Simulation summary

Calculations on Sr2Au2SbP (space group P-6m2) with r²SCAN+rVV10 yield a reflectance (450 nm) of 45 %, a reflectance (550 nm) of 48 %, a reflectance (633 nm) of 45 % and a reflectance (650 nm) of 45 %. With r²SCAN+U, we obtain for CrTi<sub>2</sub>P<sub>3</sub>O<sub>12</sub> (space group C2/c, no. 15) a field gradient Vzz (Cr) of 10.3 ×10²¹ V/m², a field gradient's asymmetry (Cr) of 0.38, a quadrupole coupling size (Cr) of 37.4 MHz, a highest NQR line (Cr) of 19.1 MHz, a field gradient Vzz (Ti) of -4.59 ×10²¹ V/m² and a field gradient's asymmetry (Ti) of 0.33. Calculations on covellite CuS (space group P63/mmc) with MS2 yield a volume of 16.8 Å³ per atom. In experiments on it, the volume is 17.01 Å³/atom (diffraction). With HSE06, we obtain for zirconium carbide (space group P6/mmm, no. 191) (constrained to the ZrO lattice) a lowest optical phonon at the zone centre (negative if imaginary) of 94.23 cm⁻¹. With r²SCAN+rVV10, we obtain for Ba<sub>3</sub>P<sub>2</sub>O<sub>8</sub>(0001) with a MgTiO<sub>3</sub>(01-12) overlayer a work of separation of 0.714 J/m², a shortest distance across of 1.99 Å and an interface dipole of 2.73 eV. Calculations on Sn<sub>2</sub>TeS (space group Pmc2<sub>1</sub>, no. 26) with r²SCAN+rVV10 yield a distance to the next valence band of 0.60 eV. With r²SCAN with spin–orbit coupling, we obtain for KBa4Sb3O (space group I4/mcm) (remark: The undoped crystal's own electrons and holes change the coefficient by 10 μV/K or more up to 10¹⁸ per cm³ at 900 K, and the second set's often at heavier doping and lower temperature too. Those values hang on the gap, and on giving electrons and holes the same relaxation time. r2SCAN usually makes a gap too narrow. HSE06 gives these bands a gap of 1.59 eV) a undoped Seebeck coefficient (a, 600 K) of -782 μV/K, a undoped Seebeck coefficient (a, 900 K) of -575 μV/K, a undoped Seebeck coefficient (c, 600 K) of -490 μV/K and a undoped Seebeck coefficient (c, 900 K) of -373 μV/K. With r²SCAN+rVV10, we obtain for glassy H<sub>38</sub>N<sub>21</sub>Si<sub>41</sub> (2.170 g/cm3) (remark: a learned potential made the glass) a harmonic heat capacity (100 K) of 0.270 J/(g K), a harmonic heat capacity (150 K) of 0.445 J/(g K), a harmonic heat capacity (200 K) of 0.605 J/(g K), a harmonic heat capacity (250 K) of 0.746 J/(g K), a harmonic heat capacity (300 K) of 0.867 J/(g K) and a harmonic heat capacity (400 K) of 1.05 J/(g K). With r²SCAN, we obtain for MnFe4SiB2 (space group I4/mcm) (at 600 K) a cubic forces at classical thermal displacements percent of harmonic of 19, a four phonon percent of heat carrying phonons scattering of 9 and a tunnelling percent of conductivity of 5. Calculations on InSrF<sub>5</sub> (space group C2/c, no. 15) with r²SCAN yield an isochoric specific heat at 298 K of 0.515 J/(g K). Calculations on conduction electrons in ZrHf<sub>7</sub>O<sub>16</sub> (space group P1, no. 1) with r²SCAN with spin–orbit coupling yield a Seebeck coefficient at 600 K (doping 1e+18 per cm³) of -754 μV/K, a Seebeck coefficient at 600 K (doping 1e+19 per cm³) of -556 μV/K, a Seebeck coefficient at 600 K (doping 1e+20 per cm³) of -359 μV/K and a Seebeck coefficient at 600 K (doping 1e+21 per cm³) of -169 μV/K. With GGA-PBEsol, we obtain for Cs2LiNF6 (space group Fm-3m) (at 6 GPa) (remark: without LO-TO splitting) a highest zone-center phonon frequency of 469 cm⁻¹. With r²SCAN, we obtain for Zr4PdAg (space group P4/mmm) a bulk modulus of 118 GPa. With r²SCAN, we obtain for GaAuMg (space group Pnma, no. 62) a states at Fermi level with spin-orbit coupling of 0.30 per eV per atom. With r²SCAN with spin–orbit coupling, we obtain for PtSrSi (space group P2<sub>1</sub>3, no. 198) (remark: The undoped crystal's own electrons and holes change the coefficient by 10 μV/K or more up to 10²¹ per cm³ at 300 K, up to 10²¹ at 600 K and up to 10²¹ at 900 K, and the second set's often at heavier doping and lower temperature too. Those values hang on the overlap, and on giving electrons and holes the same relaxation time. HSE06 gives these bands no gap) a undoped conductivity over relaxation time (300 K) of 140 ×10¹⁸ per Ω m s, a undoped conductivity over relaxation time (600 K) of 140 ×10¹⁸ per Ω m s and a undoped conductivity over relaxation time (900 K) of 140 ×10¹⁸ per Ω m s. With r²SCAN, we obtain for Al<sub>2</sub>Co (space group Fddd, no. 70) a volume of 13.5 Å³ per atom. With HSE06 with spin–orbit coupling, we obtain for hole transport in AgSrTeF (space group P4/nmm, no. 129) a Seebeck coefficient at 600 K (doping 1e+18 per cm³) of 567 μV/K, a Seebeck coefficient at 600 K (doping 1e+19 per cm³) of 370 μV/K, a Seebeck coefficient at 600 K (doping 1e+20 per cm³) of 184 μV/K and a Seebeck coefficient at 600 K (doping 1e+21 per cm³) of 81 μV/K. With r²SCAN, we obtain for Pt<sub>2</sub>ZrY (space group P2<sub>1</sub>/m, no. 11) a formation energy of -1.26 eV per atom. With r²SCAN+U and HSE06, we obtain for Mo<sub>2</sub>Ca<sub>3</sub>O<sub>7</sub> (space group Cc, no. 9) (remark: signs depend on the cell's orientation) a piezoelectric stress coefficient (e31) of 0.40 C/m², a piezoelectric stress coefficient (e32) of 0.17 C/m², a piezoelectric stress coefficient (e33) of -0.45 C/m² and a piezoelectric stress coefficient (e35) of -0.02 C/m². Calculations on Al<sub>2</sub>RuFe (space group P4/mmm, no. 123) with HSE06 (remark: doubtful) yield a volume of 13.1 Å³ per atom. Calculations on W<sub>2</sub>ErLiO<sub>8</sub> (space group P2/c, no. 13) (absolute temperature 300 K) with r²SCAN yield a lattice thermal conductivity of 1.7 W/(m K), an isotopically pure lattice thermal conductivity of 1.7 W/(m K), a lattice thermal conductivity in 100 nm grains of 1.5 W/(m K), a lattice thermal diffusivity of 0.66 mm²/s, an isochoric heat capacity of 2.57 MJ/(m³ K) and a heat capacity weighted anharmonic linewidth percent of frequency of 4.3. Calculations on ThY<sub>3</sub>K<sub>3</sub>Te<sub>8</sub> (space group R-3m, no. 166) with r²SCAN+rVV10 yield an electrons per atom (filled shells, Te 5s) of 1.7, a band centre from the valence band top (filled shells, Te 5s) of -10.00 eV, an electrons per atom (filled shells, Te 5p) of 4.7 and a band centre from the valence band top (filled shells, Te 5p) of -1.58 eV. Calculations on BeMg<sub>3</sub>Te<sub>4</sub> (space group P-43m, no. 215) with r²SCAN (remark: without LO-TO splitting) yield a highest zone-center phonon frequency of 391 cm⁻¹. With DD-RSH-CAM, we obtain for a Si dopant on a N site (SiN) in hexagonal boron nitride a zero phonon line (electron capture at charge 0) of 3.08 eV, a relaxation energy (electron capture at charge 0) of 0.67 eV, an emission peak if radiative (electron capture at charge 0) of 2.41 eV and an emission width at 300 K (electron capture at charge 0) of 0.62 eV.